Simulation summary

Task: estimate the r²SCAN+rVV10 with HSE06 band edges result for a Se vacancy (V_Se) in Ga5As3Se3 (Pmm2, no. 25) (1b position, fractional coordinates 0, 0.5, 0.76).
Answer: number of unpaired electrons (q = 0) 0.00 and number of unpaired electrons (q = -1) 1

Q: What does DFT-r2SCAN give for RaPb3O4 (P-62c, no. 190)?
A: The average volume per atom is 22 Å³ per atom.

Task: estimate the r²SCAN+rVV10 result for manganese disulphide (MnS2) (P-3m1, no. 164).
Answer: average volume per atom 18 Å³ per atom
In experiments on MnS2 (Pa-3), the volume is 18.76 Å³/atom (diffraction).

Q: What does r²SCAN+rVV10 give for Ta2Se (P4/nmm, no. 129) (at a temperature of 600 K) (remark: metallic, and in good metals electrons carry most of the heat; by r2SCAN, their part is 5.2 W/(m K) at 300 K; the lattice part leaves out scattering by electrons, so may be too high)?
A: The κph ∥ a is 8.0 W/m·K, the κph ∥ b is 8.0 W/m·K and the lattice thermal conductivity κl in the c direction is 0.82 W/m·K.

Task: estimate the DFT-r2SCAN result for Pd3Ga (P4/mbm, no. 127).
Answer: Fermi-level density of states 0.45 per eV per atom

Task: estimate the BEEF-vdW result for ordered InTe0.5Se0.5 (P3m1, no. 156) (remark: doubtful: the gap is so narrow that the bands may be inverted).
Answer: CBM effective mass 0.09 m_0

Task: estimate the r²SCAN shifted to the HSE06 gap result for KWSbO6 (Ima2, no. 46).
Answer: absorption threshold for vertical transitions at α = 1 μm⁻¹ 4.71 eV, calculated E_onset − Eg 0.26 eV, absorption threshold for vertical transitions at α = 10 μm⁻¹ 4.96 eV, linear absorption coefficient (direct transitions, 589 nm) 0.00 per μm and photovoltaic efficiency limit of a 0.5 μm film from direct optical transitions 0.0 %

Q: What does DFT-PBEsol give for Ru3NiSi2 (P-4m2, no. 115)?
A: The min. optical phonon freq. at Γ (imag. as negative) is 129.2 1/cm.

Task: estimate the DFT-r2SCAN result for Co3GeSb5 (P2/m, no. 10).
Answer: average Bader volume per Co atom 13.3 Å³, average Bader volume per Ge atom 19.1 Å³ and average Bader volume per Sb atom 23.2 Å³

Task: estimate the DFT-HSE06 result for an interstitial H atom (H_i) in ordered Mg0.2Cd0.8S (I-4, no. 82).
Answer: charge-state transition level (+/-) referenced to the VBM 2.21 eV and charge-state transition level (+/-) under the CBM 0.37 eV

Task: estimate the DFT-PBE result for orthorhombic zinc germanium dinitride.
Answer: cell length b 6.492 Å and c lattice constant 5.247 Å
In experiments on it, a = 5.454, b = 6.441, c = 5.194 Å (diffraction, on the paper's own axes).

Q: What does BEEF-vdW give for neutral antisite Ti on the Hf sublattice (Ti_Hf) (site 1 of 3) in ordered Hf0.375Ti0.625Si (Pm, no. 6) (supercell size: 32 atoms)?
A: The near-Fermi-level density of states (DOS, window half-width ≈ 0.4 eV) is 0.397 states/eV per atom.